DFT results

With r²SCAN + spin-orbit coupling, we obtain for valence-band holes in Na2SeO4 (Fddd) (remark: The holes are so heavy that they may hop rather than move in bands, which the calculation assumes) a Seebeck coefficient at 300 K (doping 1e+18 per cm³) of 779 μV/K, a Seebeck coefficient at 300 K (doping 1e+19 per cm³) of 581 μV/K, a Seebeck coefficient at 300 K (doping 1e+20 per cm³) of 383 μV/K and a Seebeck coefficient at 300 K (doping 1e+21 per cm³) of 185 μV/K.
Calculations on TiSnS4 (Cm) with r²SCAN+D3(BJ) yield a volume of 21.3 Å³/atom.
With PBE0, we obtain for AsI3 (R-3) a lattice constant a of 7.570 Å and a lattice constant c of 23.395 Å. Measurements on it find a = 7.248, c = 21.548 Å (rhombohedral).
Calculations on C (Fd-3m) with PBEsol yield a volume of 5.6 Å³/atom. When C (Fd-3m) is measured, the volume is 5.67 Å³/atom (diffraction).
With r2SCAN, we obtain for LaRh2Cu4 (I4/mmm) an energy of formation of -0.20 eV/atom.
With r2SCAN, we obtain for Rb2XeF8 (Imm2) an energy of formation of -1.62 eV/atom.
Calculations on Ca8AuP5 (I-4) with r2SCAN yield an electron mass (in the ab plane) of 2.0 m_e and an electron mass (along c) of 3.4 m_e.
With HSE06, we obtain for NbW3Ti2C3 (P3m1) a computed band gap of 0.00 eV.
With r²SCAN with HSE06 band edges, we obtain for a Se vacancy (V_Se) in Be5Te3Se2 (I-4m2) (under the most favorable growth conditions for the defect) a formation energy with Fermi level at valence band top (charge +2) of 0.75 eV, a formation energy with Fermi level at valence band top (charge +1) of 2.03 eV and a formation energy with Fermi level at valence band top (charge 0) of 3.49 eV.
Calculations on the (10-11) surface of MnCo3 (P-6m2) (ending in Mn over Co and, on the other side, ending in Co over Co and Co) with r2SCAN yield a mean surface energy of 1.96 J/m² and a mean tensile surface stress averaged over directions of 0.4 N/m.
With r2SCAN, we obtain for YRhIrSi2 (I-4m2) a states at the Fermi level per eV per atom of its element (Y 4d) of 0.63, a states at the Fermi level per eV per atom of its element (Rh 4d) of 0.32, a states at the Fermi level per eV per atom of its element (Ir 5d) of 0.33 and a states at the Fermi level per eV per atom of its element (Si 3p) of 0.21.
With r²SCAN+U shifted to the HSE06 gap, we obtain for Fe3Cr2Sb(PO4)6 (P1) a computed onset above band gap of 0.00 eV, an onset of direct absorption at 10 per μm of 4.47 eV, a direct absorption at 589 nm of 1.7 per μm and an efficiency of an ideal solar cell 0.5 μm thick by direct absorption of 21.9 %.
With PET-OMat-S (machine-learned potential), we obtain for CrCo5Ga4 (P4/mmm) an energy of formation of -0.19 eV/atom.
Calculations on MgLiP (P4/nmm) with LDA yield a density of states within about 0.2 eV of the Fermi level of 0.078 states/eV per atom.
With r2SCAN, we obtain for Ta3WRu (Cmcm) an interband ε2 (0.5 eV) of 47, an interband ε2 (0.75 eV) of 33, an interband ε2 (1 eV) of 31, an interband ε2 (1.25 eV) of 36, an interband ε2 (1.5 eV) of 43 and an interband ε2 (2 eV) of 38.
With PET-MAD-S 1.6+D3(BJ) (machine-learned potential), we obtain for Sc5C3N (P63mc) a shear modulus (Hill average) of 54.10 GPa, a Young's modulus (Hill average) of 141.0 GPa, an elastic constant C11 of 175.5 GPa, an elastic constant C12 of 103.2 GPa, an elastic constant C13 of 79.93 GPa and an elastic constant C33 of 195.9 GPa.